Computed values

Calculations on NbS₂Br₂ (P1̄) with HSE06 yield a calculated smallest valence-to-conduction band separation at the same k-point of 2.47 eV.
With r²SCAN, we obtain for SrNiSi (P6₃/mmc) an incompressibility of 71 GPa.
With PET-OMAD-S+D3(BJ) (machine-learned potential), we obtain for an isolated sheet of In₂Ga₂S₃Te (Cm) (1L nanosheet) a cleavage energy Ecl of 0.40 J/m².
Calculations on Li₄ZnS₃ (P3m1) with r²SCAN yield an average volume per atom of 16.8 Å^3/atom.
With PET-OMAD-S (machine-learned potential), we obtain for Ga₃As₂Sb (I4̄m2) an E_form of -0.23 eV atom⁻¹.
Calculations on LiMnN (P4/nmm) with r2SCAN+rVV10 yield a density of 4.17 g/cm3 and a cohesive energy Ec of 3.87 eV atom⁻¹.
With GGA-PBEsol, we obtain for K₃BiS₃ (P2₁3) an average volume per atom of 29.3 Å^3/atom. Experimentally, it has a volume of 30.13 Å³/atom (298 K, diffraction).
With r²SCAN, we obtain for CaGeSi3 (P63mc) an average volume per atom of 21.6 Å^3/atom.
Calculations on LiYVO₄ (Pbcm) with r2SCAN+U yield a maximum magnetic moment on an individual atom of 0.70 μB, a magnetic polarization J of 0.00 T and a magnetic energy difference ΔE = E_other − EFM (lowest-energy other order) of -54 meV per magnetic atom.
Calculations on a sheet of AlInSeTe2 (on the lattice of SbInSeTe2) with RPBE (remark: doubtful) yield an average DOS within approximately ±0.2 eV of the Fermi level of 0.228 states/eV per atom.
Calculations on Bi(TeO₃)F (P2₁/m) with HSE06 yield a calculated band-gap energy of 4.43 eV.
Calculations on LuNiGe₂Si (Cmmm) with r²SCAN yield a calculated band-gap energy of 0.00 eV.